DFT results

[r2SCAN meta-GGA] Y4CuZn2Ga (space group R-3m): average volume per atom = 22.2 A^3/atom
[r2SCAN+U+rVV10] Ni3SnO5 (space group P2_1/c): average volume per atom = 10.2 A^3/atom
[r2SCAN meta-GGA] Mo2Cu3Ni (space group P-6m2): average volume per atom = 13.0 A^3/atom
[vdW-DF3-opt2] TaRe (space group Pm-3m): average volume per atom = 16.1 A^3/atom
[vdW-DF-cx] Hg3SeS2 (space group Cc): average volume per atom = 26.9 A^3/atom
[r2SCAN+rVV10] NbInGa6Sb8 (space group F-43m): average volume per atom = 29.8 A^3/atom
[SCAN+rVV10] beta-plumbic oxide (space group P4_2/mnm), +1% (110) biaxial strain: average volume per atom = 14.2 A^3/atom [measured: unstrained PbO2 (P42/mnm): volume = 13.88 Å³/atom (diffraction)]
[DFT-LDA] MgCd3S2Se2 (space group R3m), at 6 gigapascals: average volume per atom = 23.4 A^3/atom